{"compound": "HgZnSe2", "space_group": "Pna21", "method": "r2SCAN+rVV10", "elastic stiffness constant C11 [GPa]": 85.6, "elastic stiffness constant C12 [GPa]": 49.9, "elastic stiffness constant C13 [GPa]": 39.6, "elastic stiffness constant C22 [GPa]": 87.3, "elastic stiffness constant C23 [GPa]": 41.1, "elastic stiffness constant C33 [GPa]": 106}
{"compound": "monoclinic CoRh5", "space_group": "P2/m", "method": "r²SCAN", "plasma energy ħω_p [eV]": 5.56, "√⟨v_F²⟩ [×10⁵ m/s]": 3.74, "product of electrical resistivity ρ and carrier mean free path λ [×10⁻¹⁶ Ω m²]": 6.56, "plasma frequency along the direction where it is lowest [eV]": 4.23, "largest intraband plasma frequency [eV]": 7.00, "product of bulk resistivity and mean free path (ρ0λ) along the optimal axis [×10⁻¹⁶ Ω m²]": 4.48}
{"compound": "tetragonal BaCaLa2Ni", "space_group": "P4/mmm", "method": "r²SCAN", "L*": 80, "CIELAB a*": 3, "b*": 0.00, "C*ab": 3}
{"compound": "cubic TmRuGa3", "space_group": "Pm-3m", "method": "r²SCAN", "temperature coefficient of resistivity at room temperature [% per K]": 0.35, "ρ(77 K) [μΩ·cm]": 5.7, "300 K resistivity of a 8 nm line along the most conductive of the three axes [μΩ·cm]": 62, "current-weighted average electron MFP ⟨ℓ⟩ at room temperature [nm]": 7.0, "transport relaxation time τtr (Drude model, 300 K) [fs]": 11, "Wiedemann–Franz electronic thermal conductivity at room temperature [W/(m·K)]": 23}
{"compound": "tetragonal La2CoGaC", "space_group": "P4/mmm", "method": "r²SCAN", "maximum spin moment within an atomic sphere [Bohr magnetons]": 1.38}
{"compound": "M'-YTaO4", "space_group": "P2/c", "system": "Y on Ta's site", "method": "r2SCAN with HSE06 band edges", "remark": "further charges may be stable", "unpaired-spin count for q = 0": 0.00, "unpaired-spin count for q = -1": 1, "unpaired-spin count for q = -2": 0.00}
{"compound": "trigonal BaAl2Ti2O8", "space_group": "P-3", "method": "r²SCAN", "K/G": 2.67, "longitudinal acoustic velocity [km s⁻¹]": 5.98, "vt [km s⁻¹]": 2.99, "average sound velocity [km s⁻¹]": 3.35, "Debye characteristic temperature [K]": 393, "theoretical minimum κL [W/(m·K)]": 1.0}
{"compound": "orthorhombic Ag2GeS3", "space_group": "Cmc2_1", "method": "r2SCAN+rVV10", "mean atomic volume [Å³ per atom]": 21.9, "experimental value": "volume 22.06 Å³/atom (diffraction)"}
{"compound": "monoclinic TiNb4N5", "space_group": "C2/m", "method": "PET-OMat-S (machine-learned potential)", "mean atomic volume [Å³ per atom]": 10.8}
{"compound": "monoclinic Mg2RuZn6", "space_group": "C2/m", "method": "r²SCAN", "magnitude of CQ(Ru) [MHz]": 33.8, "highest nuclear quadrupole resonance frequency of ruthenium [MHz]": 9.96}
{"compound": "tetragonal CaRh2Zn2", "space_group": "P4/mbm", "method": "r²SCAN", "resistivity–mean free path product along the worst axis [×10⁻¹⁶ Ω m²]": 20.8}
{"compound": "Fe5Si3", "space_group": "I4/mcm", "system": "(110) surface", "method": "PBEsol", "surface formation energy [J/m²]": 2.51}